formula	space group	case	method	remark	result	lab value
Au₇In₂Sb₂Sn	C2/m, No. 12	-	r²SCAN	-	principal EFG component Vzz at the In site -18.2 ×10²¹ V/m²; η of the EFG at In 0.51; In NQCC (absolute value) 339 MHz; highest NQR transition frequency for In 55.3 MHz; principal EFG component Vzz at the Sn site -15.5 ×10²¹ V/m²; η of the EFG at Sn 0.41	-
WNiB2	Pmma	-	r²SCAN	-	heat of formation -0.23 eV/atom	-
Ba3Au2Zn2Sb4	P-3m1	-	r2SCAN+rVV10	-	principal EFG component Vzz at the Zn site -0.60 ×10²¹ V/m²; η of the EFG at Zn 0.00; Zn NQCC (absolute value) 1.77 MHz; highest NQR transition frequency for Zn 0.531 MHz	-
AsBePSn	I2₁2₁2₁, No. 24	at T = 600 K	r²SCAN	-	phononic part of the thermal conductivity 11 W/mK; κL (isotopically pure) 11 W/mK; lattice thermal conductivity κL for 100 nm grains 4.7 W/mK; phononic thermal diffusivity 5.8 mm²/s; heat capacity at constant volume (Cv) 1.88 MJ/(m³ K); specific-heat-weighted anharmonic phonon linewidth in percent of frequency 1.0	-
β-silicon nitride	P6₃/m, No. 176	(B_Si–O_N) defect complex	HSE	-	ε(0/-2) − Ev 5.09 eV; Ec − ε(0/-2) 0.69 eV	-
MgPd₇Si₂	I4/mmm, No. 139	-	r²SCAN	-	heat of formation -0.64 eV/atom	-
T-yttrium niobate	-	N_O defect	r2SCAN with HSE06 band edges	further charges may be stable	ZPL (e⁻ capture at q = 0) 3.56 eV; lattice reorganization energy λ (e⁻ capture, initial q = 0) 1.23 eV; average phonon energy ⟨ħω⟩ for electron trapping at a defect of charge 0 58 meV; Huang–Rhys factor (lower bound) for electron capture in the 0 charge state 21.4; classical electron capture barrier for charge state 0 1.10 eV; luminescence peak if a centre of charge 0 captures an electron radiatively 2.33 eV	-
AlPSe	P2₁/m, No. 11	-	r2SCAN+rVV10	-	mean Bader effective charge QB of Al 2.19 e; mean Bader effective charge QB of P -0.68 e; mean Bader effective charge QB of Se -1.50 e	-
O₅Sb₂V	Pnma, No. 62	-	r2SCAN+U	-	V 3d electron count per atom (filled states) 3.1; occupied V 3d band center relative to the valence band maximum -3.09 eV; Sb 5s electron count per atom (filled states) 1.5; occupied Sb 5s band center relative to the valence band maximum -6.97 eV; Sb 5p electron count per atom (filled states) 1.5; occupied Sb 5p band center relative to the valence band maximum -4.50 eV	-
Hg₃Se₂Te	Pmm2, No. 25	-	GGA-PBEsol	metallic, and in good metals electrons carry most of the heat; the lattice part leaves out scattering by electrons, so may be too high	minimum optical phonon frequency ω_min at the Γ point (imaginary modes negative) 16.72 cm-1; average κL at room temperature 0.676 W/mK; directionally averaged lattice thermal conductivity at room temperature without isotope scattering 0.677 W/mK	-
GaKSb	Pmmn, No. 59	-	r2SCAN+rVV10	-	avg. Bader vol. (K) 24.0 Å^3; avg. Bader vol. (Ga) 22.3 Å^3; avg. Bader vol. (Sb) 47.1 Å^3	-
MgPd₄Sn₃	I4/mmm, No. 139	-	r²SCAN	-	Fermi-level DOS including spin-orbit effects 0.34 per eV per atom	-
rubidium tetraperoxoniobate (Rb₃Nb(O₂)₄)	I-42m, No. 121	-	r²SCAN	-	mean force-constant self-term for Rb 41 N/m; mean force-constant self-term for Nb 684 N/m; mean force-constant self-term for O 216 N/m	-
Al2Ge2O7	Fd-3m	-	TM	-	average volume per atom 9.3 Å³/atom	Al2Ge2O7 (C2/c): volume = 11.39 Å³/atom (diffraction)
scheelite cerium niobate	-	-	r2SCAN+U	elastically unstable	elastic stiffness constant C11 205 GPa; elastic stiffness constant C12 124 GPa; elastic stiffness constant C13 70.9 GPa; elastic stiffness constant C33 169 GPa; elastic stiffness constant C44 34.7 GPa; elastic stiffness constant C66 30.1 GPa	-
CaS₆Y₅	C2/m, No. 12	-	r²SCAN	-	shortest Y–S bond length 2.76 Å; shortest Ca–S bond length 2.77 Å	-
Hg₃La₄Ni₂	P2/m, No. 10	-	r²SCAN	-	principal EFG component Vzz at the Ni site 6.06 ×10²¹ V/m²; η of the EFG at Ni 0.21; Ni NQCC (absolute value) 23.7 MHz; highest NQR transition frequency for Ni 12.0 MHz	-
I4/mmm In(101) on Pnma Cr3C2(100), fit 4	-	-	r2SCAN+rVV10	-	ideal work of separation (W_sep) 2.53 J/m2; shortest distance across the interface 2.59 Å; work function of In minus that of Cr₃C₂ -0.109 eV	-
FePdIrO6	P-31c	-	r2SCAN+U	-	principal EFG component Vzz at the Fe site 0.49 ×10²¹ V/m²; η of the EFG at Fe 0.00; principal EFG component Vzz at the O site 10.0 ×10²¹ V/m²; η of the EFG at O 0.94; O NQCC (absolute value) 6.22 MHz; highest NQR transition frequency for O 1.66 MHz	-
F₆FeNb	P-1, No. 2	-	r2SCAN+U shifted to the HSE06 gap	-	calculated onset energy in excess of the band gap Eg 0.15 eV; direct absorption edge (α = 10 μm⁻¹) 3.69 eV; direct-transition absorption coefficient α(589 nm) 0.00 per μm; limiting efficiency of a 0.5-micrometre-thick solar cell based on the direct absorption spectrum 6.3 %	-
double perovskite CaO₆Sr₂Te (010) surface	-	O termination above O and SrO, from the bulk band edges	HSE	-	E_vac − E_CBM 1.83 eV	-
Fm-3m HoTe(100)/P-4m2 AlGaAs₂(100) [zincblende (110)]	-	-	r2SCAN+rVV10 with HSE06 band edges	this method failed a lab check: a barrier's change between two metals on one substrate; 4f levels left out	Schottky barrier Φn 0.928 eV; Schottky barrier Φp 0.822 eV	-
C12H12O3SeW	P-1	-	r2SCAN+rVV10	-	me* (DOS) 8.4 mₑ; effective DOS Nc (T = 300 K) 6.1e+20 cm⁻³; ΔE to next CB 0.01 eV; hole DOS effective mass 20 mₑ; valence band effective density of states Nv at room temperature 2.3e+21 cm⁻³; energy separation ΔE to the next valence band 0.00 eV	-
Mg4VO5	I4/m	-	HSE	-	magnitude of the largest V magnetic moment within atomic spheres 2.21 Bohr magnetons	-
Ir₂La₃PtZn₃	P-62m, No. 189	-	r²SCAN	-	Zn NQCC (absolute value) 7.47 MHz; highest NQR transition frequency for Zn 2.22 MHz	-
LaVO₂(IO₃)₄·H₂O	P2₁, No. 4	-	r²SCAN	-	heat of formation -1.15 eV/atom	-
Hf₄Mn	I4/m, No. 87	-	r²SCAN	-	calculated electronic band gap 0.00 eV	-
lutetium oxyselenide (Lu₂O₂Se)	P6₃/mmc, No. 194	-	r²SCAN	-	r2SCAN electronic dielectric constant 5.27	-
Ca₅Pd	Pnma, No. 62	-	r²SCAN	-	3d-projected local density of states at the Fermi level per eV per calcium atom 0.56; 4d-projected local density of states at the Fermi level per eV per palladium atom 0.071	-
yttrium scandate (YScO₃)	Ibca, No. 73	F_O defect, Wyckoff position 16f (0.11, 0.15, 0.87)	r2SCAN with HSE06 band edges	-	ε(+1/0) − Ev 4.60 eV; Ec − ε(+1/0) 1.01 eV	-
Al₄NP₂Sb	P-4m2, No. 115	-	HSE	-	heat of formation -0.51 eV/atom	-
Ge3SSe2	C2/c	-	GGA-PBEsol	without LO-TO splitting	highest-frequency Γ mode without LO–TO splitting 190 cm-1	-